Simulation summary

At the r²SCAN+rVV10 level, orthorhombic CsGdZnSe$_{3}$ (space group Cmcm, no. 63) shows an electron effective mass along a of 2.5 m0, a m$_{e}$*[001] of 5.2 m0 and a conduction-band effective mass along b of 11 m0.

According to HSE06 + spin-orbit coupling, p-type carriers in orthorhombic PtSnS (space group Pca2$_{1}$, no. 29) has a Seebeck coefficient at 900 K and a carrier concentration of 1e+18 cm⁻³ of 621 μV K⁻¹, a Seebeck coefficient at 900 K and a carrier concentration of 1e+19 cm⁻³ of 514 μV K⁻¹, a Seebeck coefficient at 900 K and a carrier concentration of 1e+20 cm⁻³ of 319 μV K⁻¹ and a Seebeck coefficient at 900 K and a carrier concentration of 1e+21 cm⁻³ of 134 μV K⁻¹.

At the r2SCAN meta-GGA level, tetragonal Ni$_{6}$RhPt (space group P4/mmm, no. 123) shows a calculated E$_{g}$ (with SOC) of 0.00 eV.

At the r2SCAN meta-GGA level, tetragonal Ac$_{2}$Au$_{3}$Al$_{4}$Ge (space group P$\bar{4}$m2, no. 115) shows a wavelength of the reflectance dip of 600 nm and a minimum reflectance of the dip of 48 %.

According to r2SCAN meta-GGA, Hf2SnC MAX phase (space group P63/mmc) has a dν/dP of the highest-wavenumber mode of 4.6 cm-1/GPa, a mode Grüneisen parameter of the highest-frequency phonon of 1.16, a γ$_{min}$ for phonon modes with ω ≥ 50 cm-1 of 0.81 and a bulk modulus (K) of 147 GPa. Experimentally, it has a bulk modulus of 169 GPa (211 MAX phase, hexagonal, powder, 300 K, high-pressure energy-dispersive XRD in DAC).

At the r2SCAN meta-GGA level, Ba2Ca2Ni3C5 (space group C2/m) shows a single-crystal elastic constant C11 of 111 GPa, a single-crystal elastic constant C12 of 36.5 GPa, a single-crystal elastic constant C13 of 84.4 GPa, a single-crystal elastic constant C22 of 130 GPa, a single-crystal elastic constant C23 of 35.4 GPa and a single-crystal elastic constant C33 of 96.9 GPa.

At the r2SCAN meta-GGA level, orthorhombic K$_{2}$TlPO$_{4}$ (space group Imm2, no. 44) (+1.5% biaxial strain in the (001) plane, other dimensions held) shows a calculated band gap of 4.22 eV.

According to r2SCAN meta-GGA, La3Ni2Rh2Ge4 (space group Immm) has an unscreened plasma energy of the conduction electrons of 3.48 eV, a minimum unscreened plasma energy over polarizations of 2.26 eV, a lowest plasmon energy of 14.52 eV, a quasi-static Q$_{LSPR}$ (−ε$_{1}$/ε$_{2}$) at 633 nm of 0.03, a solar absorptance of an opaque sample of 44 % and a luminous transmittance T$_{lum}$ for a 10 nm thin film of 33 %.